Compound	Symmetry	System	Method	Remark	Result	measured
rhombohedral In2PBi	R3m, no. 160	-	PET-MAD-S 1.6 (machine-learned potential)	-	lowest optical phonon frequency at Γ (imaginary shown as negative) 23.50 cm-1	-
rhombohedral GaAgSTe	R3m, no. 160	-	r2SCAN+D3(BJ)	doubtful	average distance from each atom to its closest neighbor 2.636 angstrom; c lattice constant 20.29 angstrom; mean Ag-site bond distance (CN = 4) 2.614 angstrom	-
LiMnO2	Pmmn	-	r2SCAN+U	-	volume 9.2 Å3/atom	volume = 9.24 Å³/atom (diffraction)
matlockite-type lead fluorobromide	-	-	DFT-PBE	-	bulk modulus B0 14 GPa	-
clinopyroxene zinc metasilicate	-	-	DFT (r2SCAN)	-	density of states effective mass for electrons 0.43 m₀; conduction-band effective DOS at room temperature 7e+18 cm⁻³; ΔE to next CB 2.71 eV; effective mass of a hole (m*h) 4.2 m₀; hole DOS effective mass 4.5 m₀; Nv at room temperature 2.4e+20 cm⁻³	-
monoclinic W2CuYbO8	P2/c, no. 13	(011)-oriented surface, terminated by O (out of CuO) over half a plane of O, Cu (out of CuO) and W	DFT (r2SCAN)	-	displacement of surface oxygen atoms away from the middle of the slab 0.00 angstrom	-
triclinic C8H7Cl2N3S	P-1, no. 2	-	r2SCAN+rVV10 shifted to the HSE06 gap	-	calculated absorption edge offset above Eg 0.35 eV; photon energy at which the direct absorption coefficient reaches 10 μm⁻¹ 3.38 eV; α_direct at λ = 589 nm 0.00 per μm; ideal solar cell efficiency for a 0.5 μm thick absorber with direct absorption only 2.7 %	-
UAg2Si2	P4/nmm	-	PBEsol+SOC	-	magnetization M 0.41 μ_B/atom	-
monoclinic AgMg2La8	C2/m, no. 12	-	DFT (r2SCAN)	-	minimum La–Mg interatomic distance 3.30 angstrom; minimum La–Ag interatomic distance 3.32 angstrom	-
pyrite-type ruthenium disulfide	Pa-3, no. 205	at 9 GPa	DFT (LDA)	-	volume 13.7 Å3/atom	RuS2 (Pa-3) at ambient pressure: volume = 14.72 Å³/atom (diffraction)
trigonal ZnO (zinc oxide)	P3m1, no. 156	-	DFT (r2SCAN)	signs depend on the cell's orientation	linear EO (Pockels) coefficient r33 4.19 pm/V; linear EO (Pockels) coefficient r13 -2.15 pm/V; linear EO (Pockels) coefficient r51 -1.90 pm/V; linear EO (Pockels) coefficient r22 -0.01 pm/V	-
monoclinic Ce4CNH2	P2/m, no. 10	-	DFT (r2SCAN)	-	magnetization M 0.00 μ_B/atom	-
tetragonal IrSrGe2Si	I4mm, no. 107	recoil-free γ-ray resonance absorption by iridium-193	DFT (r2SCAN)	-	Ir Mössbauer isomer shift with respect to iridium metal 0.39 mm/s	-
Pd6Ga	R-3	-	MACE-MPA-0 (machine-learned potential)	doubtful: the cell is unstable against strain in DFT	elastic constant C11 231.3 GPa; elastic constant C12 128.3 GPa; elastic constant C13 92.39 GPa; elastic constant C33 230.8 GPa; elastic constant C44 17.96 GPa	-
monoclinic RbSmC2O6	C2/c, no. 15	(110)-oriented surface, terminated by O over Rb, from the bulk band edges	DFT (r2SCAN)	4f levels left out	surface electron affinity (EA) 1.90 eV	-
monoclinic YC (yttrium monocarbide)	C2/m, no. 12	-	r2SCAN+rVV10	-	average Y Bader charge 1.30 e; average C Bader charge -1.25 e	-